{"formula": "Fe₃Co₂", "sg": "P4/mmm, No. 123", "xc": "DFT (r2SCAN)", "plasma frequency [eV]": 6.15, "root-mean-square Fermi velocity [×10⁵ m/s]": 7.04, "ρλ [×10⁻¹⁶ Ω m²]": 12.1, "ωp,min [eV]": 6.03, "max. plasma freq. [eV]": 6.37, "resistivity × MFP along the best axis [×10⁻¹⁶ Ω m²]": 11.5}
{"formula": "CdHgZn₄Te₆", "sg": "P3m1, No. 156", "xc": "DFT (LDA)", "mh* (harmonic average over directions) [mₑ]": 0.176}
{"formula": "CdCl2-type cobalt chloride", "xc": "HSEsol", "calculated Eg^dir [eV]": 4.03, "expt.": "optical gap = 3.35 eV (single crystal, charge-transfer absorption edge)"}
{"formula": "Bi in place of Si at the interface of WSi2(110) on Si(111)", "case": "1.95×10¹⁴ per cm²", "xc": "hybrid DFT (HSE06)", "remark": "the contact is strongly strained; a lone dopant may differ; an idealized interface; the same calculation in r2SCAN failed its lab check", "dopant segregation energy (interface minus Si bulk) [eV]": -1.04, "dopant energy at the interface relative to that in bulk WSi₂ [eV]": -4.46, "E(impurity in WSi₂) − E(impurity in Si) [eV]": 3.42}
{"formula": "ScMnCoSi₂", "sg": "I4̄m2, No. 119", "xc": "DFT (r2SCAN)", "average volume per atom [A^3/atom]": 14}
{"formula": "Sr2InSbO6", "sg": "C2/m", "xc": "DFT (r2SCAN)", "EFG tensor eigenvalue Vzz for Sr [×10²¹ V/m²]": -4.40, "Sr-site field-gradient asymmetry parameter": 0.50, "magnitude of the Sr quadrupole coupling constant [MHz]": 32.5, "Sr NQR frequency ν_NQR (highest line) [MHz]": 5.30, "EFG tensor eigenvalue Vzz for In [×10²¹ V/m²]": 1.05, "In-site field-gradient asymmetry parameter": 0.96}
{"formula": "AgGaAl", "sg": "C2/m, No. 12", "xc": "DFT (r2SCAN)", "ε2 at 0.5 eV excluding the intraband (Drude) term": 76, "ε2 at 0.75 eV excluding the intraband (Drude) term": 58, "ε2 at 1 eV excluding the intraband (Drude) term": 50, "ε2 at 1.25 eV excluding the intraband (Drude) term": 50, "ε2 at 1.5 eV excluding the intraband (Drude) term": 43, "ε2 at 2 eV excluding the intraband (Drude) term": 32}
{"formula": "C14 MgCo₂", "case": "(101̄1) surface, outermost layer half a plane of Co, subsurface MgCo", "xc": "DFT (r2SCAN)", "sphere-integrated magnetic moment of the topmost cobalt atoms [μ_B]": 1.97}
{"formula": "ordered Mg₀.₇₅Zn₀.₂₅S", "sg": "P4̄3m, No. 215", "case": "conduction electrons", "xc": "r2SCAN+SOC", "Seebeck coefficient α for a doping density of 1e+18/cm³ at 900 K [μV/K]": -472, "Seebeck coefficient α for a doping density of 1e+19/cm³ at 900 K [μV/K]": -278, "Seebeck coefficient α for a doping density of 1e+20/cm³ at 900 K [μV/K]": -118}
{"formula": "Pd2As", "sg": "P-62m", "case": "(30-32) surface", "xc": "DFT (r2SCAN)", "vacuum work function [eV]": 4.8}
{"formula": "KPuO₂(CO₃)", "sg": "P6₃/mmc, No. 194", "xc": "DFT (r2SCAN)", "one-dimensional r.m.s. amplitude of vibration of potassium atoms at 0 K [Å]": 0.065, "one-dimensional r.m.s. amplitude of vibration of plutonium atoms at 0 K [Å]": 0.030, "one-dimensional r.m.s. amplitude of vibration of carbon atoms at 0 K [Å]": 0.054, "one-dimensional r.m.s. amplitude of vibration of oxygen atoms at 0 K [Å]": 0.065}
{"formula": "amorphous Ga2O3", "case": "P on Ga's site, mean over sites", "xc": "hybrid DFT (HSE06)", "remark": "this method failed its lab check; a learned potential made the glass; often metastable", "(0/−1) charge transition level above the VBM [eV]": 4.80, "(0/−1) charge transition level below the CBM [eV]": -1.04}
{"formula": "Sc3Pb2", "sg": "R-3m", "xc": "PET-OMAD-S (machine-learned potential)", "lowest Γ-point phonon frequency excluding acoustic modes (imaginary reported as negative) [cm^-1]": 33.92}
{"formula": "SrBiO₃", "sg": "C2/c, No. 15", "xc": "DFT (r2SCAN)", "elastic stiffness constant C46 [GPa]": 5.8}
{"formula": "Ti₂CN", "sg": "R3̄m, No. 166", "case": "spin-orbit: if heavy", "xc": "r2SCAN with the coupling to phonons", "Sommerfeld coefficient γ (r2SCAN, SOC-corrected where applicable) [mJ/(mol K²)]": 4.51}
{"formula": "LiYLuF₇", "sg": "Amm2, No. 38", "xc": "PET-MAD-S 1.6+D3(BJ) (machine-learned potential)", "lowest Γ-point phonon frequency excluding acoustic modes (imaginary reported as negative) [cm^-1]": -268.0}
{"formula": "ZrZnIn", "sg": "P6₃/mmc, No. 194", "xc": "PET-OMAD-S (machine-learned potential)", "lowest Γ-point phonon frequency excluding acoustic modes (imaginary reported as negative) [cm^-1]": 61.07}
{"formula": "BPO₄(100) covered by Ti₄O₅(100)", "xc": "r2SCAN+rVV10 with HSE06 band edges", "remark": "this method failed a lab check: a barrier's change between two metals on one substrate", "n-type SBH [eV]": 3.89, "p-type SBH [eV]": 5.75}
{"formula": "Ba₂EuIrO₆", "sg": "C2/m, No. 12", "xc": "hybrid DFT (HSE06)", "calculated band gap Eg [eV]": 0.8}
{"formula": "IrO2", "sg": "Pa-3", "xc": "hybrid DFT (HSE06)", "density of states within about 0.4 eV of the Fermi energy [states/eV per atom]": 0.537}
{"formula": "Pt₀.₇₅Ge₀.₂₅O₂", "sg": "P4₂/mnm, No. 136", "case": "substitutionally disordered alloy", "xc": "DFT (r2SCAN)", "remark": "The cell didn't keep the structure that is given, since the atoms of one kind of site moved 0.22 Å together, so its values are those of a distorted form", "ΔE_mix [meV/atom]": -16.6, "ΔH_mix/[x(1 − x)] [eV per shared site]": -0.265, "calculated density [g/cm³]": 10.46, "deviation from Vegard's law, (V − V_Vegard)/V_Vegard [%]": -0.8}
{"formula": "RhPt₈", "sg": "I4/mmm, No. 139", "xc": "DFT (r2SCAN)", "mean imaginary part of the interband dielectric function from 800 to 2500 nm": 53}
{"formula": "ScZn₃", "sg": "Cmcm, No. 63", "xc": "DFT (r2SCAN)", "unscreened intraband plasma energy [eV]": 5.13, "minimum Drude plasma frequency over polarization directions [eV]": 4.38, "lowest volume plasmon energy Ep [eV]": 13.58, "−ε1/ε2 at 633 nm": 0.57, "solar absorptance of an opaque sample [%]": 36, "light transmittance τv of a 10 nm layer [%]": 31}
{"formula": "Mn3Fe2Pd", "sg": "P3m1", "xc": "DFT (PBEsol)", "remark": "not the ground state; doubtful", "formation enthalpy [eV atom⁻¹]": 0.1}